Simulation summary

orthorhombic perovskite barium titanate by DFT (r2SCAN) => mean atomic volume 13.0 A^3/atom [measured: volume 12.85 Å³/atom (diffraction)]